Computed values

At the r2SCAN meta-GGA level, AlH3 (Fd-3m) shows a compression modulus of 38 GPa. Experimentally, AlH3 (R-3c) has a bulk modulus of 40 GPa (synchrotron powder XRD under pressure).
According to rev-vdW-DF2, rhombohedral BiSbTeSe2 (R3m, no. 160) has a computed isolated monolayer bandgap of 0.74 eV.
At the r2SCAN with HSE06 band edges level, a Se-on-Cd antisite in cubic ordered Cd0.125Zn0.875Se (F-43m, no. 216) (remark: further charges may be stable) shows a ZPL position for electron capture by a center of charge +1 of 1.46 eV, a relaxation energy for electron capture in charge state +1 of 0.42 eV, an average phonon energy ⟨ħω⟩ for electron trapping at a defect of charge +1 of 22 meV, a S (Huang–Rhys, lower bound) for e⁻ capture at q = +1 of 18.9, a classical barrier for nonradiative electron capture in the +1 charge state of 0.65 eV and a PL band maximum ħω_max for radiative capture of a CBM electron in charge state +1 of 1.04 eV.
According to r2SCAN+rVV10, triclinic Sr2Sn(Se4)(OH)6·6H2O (P-1, no. 2) has a Sn 5s orbital occupancy per atom of 0.7, a band center ε_5s − E_VBM of occupied Sn states of -8.81 eV, a Sn 5p orbital occupancy per atom of 1.0, a band center ε_5p − E_VBM of occupied Sn states of -6.19 eV, an O 2p orbital occupancy per atom of 5.1 and a band center ε_2p − E_VBM of occupied O states of -4.95 eV.
At the HSE12 level, hexagonal ordered Fr3OI0.5Br0.5 (P-6m2, no. 187) shows a computed Eg^dir of 2.775 eV.
According to r2SCAN+rVV10, rhombohedral RbCd4As2P (R-3m, no. 166) has a solar absorptance of an opaque sample of 65 %, a T_lum (film thickness 10 nm) of 50 %, a hyperbolic spectral bandwidth Δ(ħω) of 0.00 eV and an average imaginary part of the interband relative permittivity (800–2500 nm) of 2.7.
According to r2SCAN meta-GGA, orthorhombic TaWMo2 (Immm, no. 71) has an unscreened Drude ħω_p of 7.00 eV, a minimum unscreened plasma energy over polarizations of 6.69 eV, a position of the lowest plasmon resonance of 10.84 eV, a −ε1/ε2 at 633 nm of 0.04, a solar absorptance of an opaque sample of 35 % and a T_lum (film thickness 10 nm) of 16 %.
At the r2SCAN shifted to the HSE06 gap level, monoclinic BiTaO4 (C2/c, no. 15) shows a photon energy hν at the 1 per micron onset of direct absorption of 3.88 eV, a computed absorption edge offset above Eg of 0.28 eV, a photon energy hν at the 10 per micron onset of direct absorption of 4.71 eV, an optical absorption coefficient for vertical transitions at a wavelength of 589 nm of 0.00 per μm and an ideal solar cell efficiency for a 0.5 μm thick absorber with direct absorption only of 0.1 %.
According to r2SCAN meta-GGA, hexagonal LiSr2CuAs2 (P-6m2, no. 187) has an ab-plane hole mass of 0.21 m_e and a hole eff. mass (c direction) of 1.3 m_e.
At the r2SCAN+rVV10 level, Sc3InN (110) (Pm-3m) grown on La2Hf2O7 (110) (Fd-3m) (remark: this method failed a lab check: work of separation) shows a W_sep of 1.32 J/m².
At the r2SCAN meta-GGA level, orthorhombic HfNbV (Imma, no. 74) shows a Fermi-level density of states g(EF) in the presence of SOC of 1.24 per eV per atom and an atomisation energy per atom including spin-orbit effects of 5.64 eV per atom.
At the mBEEF level, tetragonal ordered Hf1.5Zr0.5Rh (P4mm, no. 99) shows an average DOS within approximately ±0.4 eV of the Fermi level of 0.716 states/eV per atom.
According to r2SCAN meta-GGA, monoclinic Mg4CuIn (C2/c, no. 15) has a 3d-projected local density of states at the Fermi level per eV per copper atom of 0.057, a 5s-projected local density of states at the Fermi level per eV per indium atom of 0.080 and a 5p-projected local density of states at the Fermi level per eV per indium atom of 0.52.
At the r2SCAN with HSE06 band edges level, a N substitutional on O in rutile GeO2 (optimal growth conditions for forming the defect) shows a formation energy for EF in the middle of the band gap of 2.58 eV.
At the DD-RSH-CAM level, a Mg substitutional on In in chalcopyrite In0.5Al0.5As shows an ε(-/0) − Ev of 0.04 eV and an Ec − ε(-/0) of 1.76 eV.
At the r2SCAN meta-GGA level, trigonal BaIr2P2 (P3221, no. 154) shows an n-type DOS effective mass of 2.4 m_e, a NC (300 K) of 9.1e+19 cm^-3, an energy separation between the two lowest conduction bands of 0.29 eV, a mh* of 0.43 m_e, a valence-band density-of-states effective mass of 1.5 m_e and an effective valence band density of states (300 K) of 4.7e+19 cm^-3.
According to r2SCAN+U shifted to the HSE06 gap, monoclinic Sr2FeTaO6 (P21/c, no. 14) has a n∞ of 2.10, a high-frequency dielectric constant of 4.40, an index of refraction n for 589 nm light of 2.16, a birefringence Δn at long wavelengths of 0.009, a Δn at 589 nm of 0.009 and a constringence of 22.
At the PBE0 level, tetragonal Ba3Al2O6 (I4/mmm, no. 139) shows a computed energy band gap of 3.78 eV.
At the r2SCAN + SOC level, holes in monoclinic Ag2HgSnSe3S (Cm, no. 8) (remark: The undoped crystal's own electrons and holes change the coefficient by 10 μV/K or more up to 10¹⁸ per cm³ at 300 K, up to 10¹⁹ at 600 K and up to 10²⁰ at 900 K, and the second set's often at heavier doping and lower temperature too. Those values, of which some even have their sign reversed, hang on the gap, and on giving electrons and holes the same relaxation time. r2SCAN usually makes a gap too narrow. HSE06 gives these bands a gap of 0.57 eV) shows a maximum S²σ/τ at 300 K of 15 ×10¹⁰ W/(m K² s), a maximum S²σ/τ at 600 K of 44 ×10¹⁰ W/(m K² s) and a maximum S²σ/τ at 900 K of 68 ×10¹⁰ W/(m K² s).
At the revM06 level, tetragonal ordered Mg0.5Hg0.5S (P-4m2, no. 115) (under uniaxial strain of -2% in the [100] direction) shows a computed energy band gap of 3.54 eV.
According to AM05, tetragonal Sc2RuPt (P4/mmm, no. 123) has an average volume per atom of 16.5 Å^3/atom.
At the r2SCAN meta-GGA level, monoclinic Ag3SiF7 (Cm, no. 8) shows an elastic stiffness C46 of -9.8 GPa.
At the r2SCAN shifted to the HSE06 gap level, Pb2BiTaO6 (R-3) shows a photon energy hν at the 1 per micron onset of direct absorption of 3.40 eV, a computed absorption edge offset above Eg of 0.55 eV, a photon energy hν at the 10 per micron onset of direct absorption of 3.75 eV, an optical absorption coefficient for vertical transitions at a wavelength of 589 nm of 0.00 per μm and an ideal solar cell efficiency for a 0.5 μm thick absorber with direct absorption only of 1.6 %.
According to evGW0@r2SCAN, rhombohedral Ba2LaTaO6 (R-3, no. 148) (under uniaxial strain of -0.75% in the [1-100] direction) has a computed Eg^dir of 5.517 eV.
According to r2SCAN meta-GGA, orthorhombic DyNiIn2 (Cmcm, no. 63) has an interband imaginary permittivity ε″ at 3 eV of 15 and an interband imaginary permittivity ε″ at 5 eV of 8.6.
At the r2SCAN+U level, monoclinic MnFe2(PO4)3 (C2/c, no. 15) shows a Pugh's ductility index (B/G) of 2.40, a compressional wave velocity of 7.21 km/s, a transverse wave speed cT of 3.73 km/s, an average speed of sound of 4.18 km/s, a characteristic Debye temperature Θ of 545 K and a minimal lattice thermal conductivity (k_min) of 1.6 W/m-K.
At the r2SCAN meta-GGA level, orthorhombic YPd4Sn (Pbam, no. 55) shows an interband imaginary permittivity ε″ at 0.5 eV of 95, an interband imaginary permittivity ε″ at 0.75 eV of 56, an interband imaginary permittivity ε″ at 1 eV of 31, an interband imaginary permittivity ε″ at 1.25 eV of 24, an interband imaginary permittivity ε″ at 1.5 eV of 20 and an interband imaginary permittivity ε″ at 2 eV of 15.
According to r2SCAN meta-GGA, orthorhombic Mg6Pd5Bi (Immm, no. 71) has a Pd 4d orbital occupancy per atom of 9.7, a centre of gravity of the occupied Pd 4d states with respect to the Fermi energy of -3.05 eV, a Bi 6s orbital occupancy per atom of 1.9, a centre of gravity of the occupied Bi 6s states with respect to the Fermi energy of -11.45 eV, a Bi 6p orbital occupancy per atom of 4.3 and a centre of gravity of the occupied Bi 6p states with respect to the Fermi energy of -3.53 eV.
According to HSE06 hybrid DFT, kesterite-type Cu2ZnSnS4 (+3% strain along the [001] axis, no transverse cell relaxation) has a lowest ω_opt(Γ) (< 0 if imaginary) of 75.60 cm-1.
According to r2SCAN meta-GGA, W2O3(PO4)2 (Pnma) (at 300 K) has a median free path of the heat carriers of 16 nm, a median group velocity of heat-carrying phonons of 2.1 km/s and a κ-weighted median phonon relaxation time of 8.3 ps.
At the DFT (PBEsol) level, AlGaNP (P1) (+0.75% uniaxial strain along [100]) shows a lowest ω_opt(Γ) (< 0 if imaginary) of 106.2 cm-1.
According to r2SCAN meta-GGA, tetragonal Ti3AuGa2 (P4/mmm, no. 123) has an average volume per atom of 15.9 Å^3/atom.